DFT results

1. Pd3Ca2O8 (space group R-3m): DFT-r2SCAN average volume per atom 12.9 Å3/atom
2. Ir5Ni5Ba6Rb4O30 (space group R-3m): DFT-r2SCAN average volume per atom 13.8 Å3/atom
3. PtCuAg2O4 (space group P2/m): r2SCAN+U average volume per atom 13.1 Å3/atom
4. Nb3U (space group P21/m), spin-unpolarized: DFT-r2SCAN average volume per atom 18.4 Å3/atom
5. Tc3W2Sc (space group P4/mmm): DFT-r2SCAN average volume per atom 15.7 Å3/atom
6. Ir3Co (space group Pmmm): DFT-r2SCAN average volume per atom 13.5 Å3/atom
7. Na (space group Im-3m), -0.75% biaxial strain in the (111) plane: EAM (force field) average volume per atom 39.1 Å3/atom [observed: unstrained Na (Im-3m): volume = 39.49 Å³/atom (293 K, diffraction)]
8. Au2SbSe (space group Cm): DFT-r2SCAN average volume per atom 24.2 Å3/atom
9. GaMnV3 (space group C2/m): DFT-r2SCAN average volume per atom 13.7 Å3/atom
10. V2AmCaO8 (space group I-4m2): DFT-r2SCAN average volume per atom 13.5 Å3/atom
11. SnCd30Se22S10 (space group Cm): r2SCAN+rVV10 average volume per atom 27.3 Å3/atom
12. Pt2Cl5F3 (space group Cm): DFT-PBEsol average volume per atom 19.0 Å3/atom